Calculated properties

compound  space group  case  method  result  experimental value
zinc-blende ZnSe  F-43m  -1.5% biaxial strain in the (001) plane  PET-MAD-S 1.6 (machine-learned potential)  average lattice thermal conductivity at room temperature 22.47 W/mK; κL perpendicular to c at room temperature 21.93 W/mK; c-axis lattice thermal conductivity at room temperature 23.55 W/mK; isotropic average of the lattice thermal conductivity tensor at room temperature in the absence of isotopic disorder 23.88 W/mK  unstrained ZnSe (F-43m): thermal conductivity = 0.19 W/(cm K) (298 K); unstrained ZnSe (cubic, F-43m): thermal conductivity = 18 W/(m K) (single crystal); unstrained ZnSe (sphalerite, F-43m): thermal conductivity = 19 W/(m K)
half-Heusler PdScSb  F-43m  under an applied pressure of 6 GPa  PET-OMAD-S (machine-learned potential)  average lattice thermal conductivity at room temperature 16.93 W/mK; isotropic average of the lattice thermal conductivity tensor at room temperature in the absence of isotopic disorder 17.30 W/mK  -
Bi2YO4Cl  P4/mmm  -  PET-MAD-S 1.6 (machine-learned potential)  average lattice thermal conductivity at room temperature 6.335 W/mK; κL perpendicular to c at room temperature 8.994 W/mK; c-axis lattice thermal conductivity at room temperature 1.018 W/mK; isotropic average of the lattice thermal conductivity tensor at room temperature in the absence of isotopic disorder 6.359 W/mK  -
InP  -  under biaxial strain of -0.75% in the (001) plane  PET-MAD-S 1.6 (machine-learned potential)  average lattice thermal conductivity at room temperature 75.54 W/mK; κL perpendicular to c at room temperature 73.95 W/mK; c-axis lattice thermal conductivity at room temperature 78.72 W/mK; isotropic average of the lattice thermal conductivity tensor at room temperature in the absence of isotopic disorder 76.33 W/mK  unstrained InP (cubic, F-43m): thermal conductivity = 70 W/(m K), thermal conductivity = 68 W/(m K) (300 K); unstrained InP (zincblende, F-43m): thermal conductivity = 68 W/(m K) (298 K)
MgS  F-43m  -  PET-MAD-S 1.6 (machine-learned potential)  average lattice thermal conductivity at room temperature 50.03 W/mK; isotropic average of the lattice thermal conductivity tensor at room temperature in the absence of isotopic disorder 53.28 W/mK  -
tetragonal rutile SnO2  -  Pnnm starting model  PET-OMAD-S (machine-learned potential)  average lattice thermal conductivity at room temperature 36.90 W/mK; κL perpendicular to c at room temperature 31.17 W/mK; c-axis lattice thermal conductivity at room temperature 48.36 W/mK; isotropic average of the lattice thermal conductivity tensor at room temperature in the absence of isotopic disorder 38.91 W/mK  thermal conductivity = 0.295 W/(cm K) (ceramic, 314.6 K, 98 wt% SnO2, bulk density 6.62 g/cm3), thermal conductivity = 55 W/(m K) (rutile, in the basal plane), thermal conductivity = 98 W/(m K) (along c, 300 K)
ZnMgO2  R-3m  under biaxial strain of -0.75% in the (11-20) plane  PET-OMAD-S (machine-learned potential)  average lattice thermal conductivity at room temperature 10.77 W/mK; κL perpendicular to c at room temperature 11.69 W/mK; c-axis lattice thermal conductivity at room temperature 8.930 W/mK; isotropic average of the lattice thermal conductivity tensor at room temperature in the absence of isotopic disorder 11.05 W/mK  -
zinc blende BP  -  under biaxial strain of -4.5% in the (111) plane  PET-MAD-S 1.6 (machine-learned potential)  average lattice thermal conductivity at room temperature 764.9 W/mK; κL perpendicular to c at room temperature 794.1 W/mK; c-axis lattice thermal conductivity at room temperature 706.4 W/mK; isotropic average of the lattice thermal conductivity tensor at room temperature in the absence of isotopic disorder 885.0 W/mK  unstrained BP (F-43m): thermal conductivity = 350 W/(m K) (300 K); unstrained BP (zincblende, F-43m): thermal conductivity = 460 W/(m K)